| Crystal | Symmetry | Case | Theory | Remark | top zone-centre optical mode [cm⁻¹] | experiment |
|---|---|---|---|---|---|---|
| GaNi2Ti | P4/mmm, tetragonal | lattice parameters set to TiNi2Al values | HSE06 hybrid DFT | without LO-TO splitting | 281 | - |
| CuNiF4 | P21/c | - | r2SCAN+U | without LO-TO splitting | 547 | - |
| GaAu2CdBa | I-4m2, tetragonal | - | PET-OMat-S (machine-learned potential) | without LO-TO splitting | 126 | - |
| CuAl2-type FeGe2 | - | - | MACE-MPA-0 (machine-learned potential) | without LO-TO splitting | 244 | - |
| Co4Ca2B4ON | Cmmm, orthorhombic | uniaxial strain ε = -2.4% along [100] | DFT (PBEsol) | without LO-TO splitting | 1196 | - |
| Bi2SmO4Br | P4/mmm, tetragonal | - | DFT (PBEsol) | without LO-TO splitting | 505 | - |
| Ga2InB2N5 | R3m, rhombohedral | at 1.5 GPa | SevenNet-0 (machine-learned potential) | without LO-TO splitting | 1158 | - |
| AgCu | Fd-3m, cubic | - | PET-OMAD-S (machine-learned potential) | without LO-TO splitting | 262 | - |
| MgSc2SnO6 | R3 | at 12 GPa | r2SCAN meta-GGA | without LO-TO splitting | 701 | - |
| La3N2F3 | C2/m | - | r2SCANh | without LO-TO splitting | 622 | - |
| Al2Ga2AsSb3 | P3m1, trigonal | - | PET-OMat-S (machine-learned potential) | without LO-TO splitting | 320 | - |
| Au5Pd4Sc | P-1, triclinic | - | DFT (PBEsol) | without LO-TO splitting | 224 | - |
| AgSbS | C2/m, monoclinic | - | r2SCAN meta-GGA | without LO-TO splitting | 295 | - |
| pseudocubic Si3P4 | P-43m, cubic | - | r2SCAN meta-GGA | without LO-TO splitting | 516 | Si3P4 (P-43m): highest zone-centre phonon 494 cm⁻¹ (nanostructure, infrared absorption) |
| Na2KP | Pmmn, orthorhombic | ε_biax = +0.75% in the (001) plane | PET-OMAD-S (machine-learned potential) | without LO-TO splitting | 227 | - |
| Al2BaSiS6 | P1, triclinic | - | r2SCAN meta-GGA | without LO-TO splitting | 542 | - |
| Cd2SrP2 | P-3m1, trigonal | - | r2SCAN meta-GGA | without LO-TO splitting | 259 | - |
| Cu2AgPt | Fm-3m, cubic | - | DFT (PBEsol) | without LO-TO splitting | 210 | - |
| Ba3Cu2RuO9 | P-3m1 | - | r2SCAN meta-GGA | without LO-TO splitting | 601 | - |
| V6RhPd | Pm-3 | - | HSE06 hybrid DFT | without LO-TO splitting | 293 | - |
| PbHgK2O4 | P2/m, monoclinic | - | r2SCAN meta-GGA | without LO-TO splitting | 460 | - |
| Cd2MgSrO4 | Pmn21, orthorhombic | - | r2SCAN meta-GGA | without LO-TO splitting | 557 | - |
| Ga4In3PtSr2 | P-4m2, tetragonal | - | PET-OMat-S (machine-learned potential) | without LO-TO splitting | 188 | - |
| TiCrSi3C5 | P3m1, trigonal | ε_biax = +1% in the (0001) plane | CHGNet 0.3.0 (machine-learned potential) | without LO-TO splitting | 785 | - |
| Sn2Rh | I4/mcm, tetragonal | (110) biaxial strain, ε∥ = +3%, ε⊥ = 0 | MACE-MPA-0 (machine-learned potential) | without LO-TO splitting | 129 | - |
| SnCdAg2S4 | I-42m, tetragonal | - | r2SCAN+rVV10 | without LO-TO splitting | 342 | - |
| V4Nb | R-3m | - | MACE-MPA-0 (machine-learned potential) | without LO-TO splitting | 247 | - |
| AuLuOS | Cmme, orthorhombic | - | SevenNet-0 (machine-learned potential) | without LO-TO splitting | 498 | - |
| Hf3Pt2SSe9 | P3m1 | -0.5% uniaxial strain along [1-100] | rVV10 | without LO-TO splitting | 286 | - |
| In3Y2La | P4/mmm, tetragonal | - | PET-OMat-S (machine-learned potential) | without LO-TO splitting | 141 | - |
| stannite-type SnHgCu2S4 | - | -2.4% uniaxial deformation along [100], cell otherwise fixed | MACE-MPA-0 (machine-learned potential) | without LO-TO splitting | 326 | - |
| Hf2S | P63/mmc, hexagonal | - | r2SCAN meta-GGA | without LO-TO splitting | 317 | - |